DFT results

DFT-PBEsol run on wurtzite zinc sulfide (P6₃mc), 7.5 GPa (remark: without LO-TO splitting) finished: top zone-centre optical mode = 378 cm^-1 [experimental value: ZnS (F-43m) at ambient pressure: highest zone-centre phonon 277 cm⁻¹ (Raman scattering at room temperature)]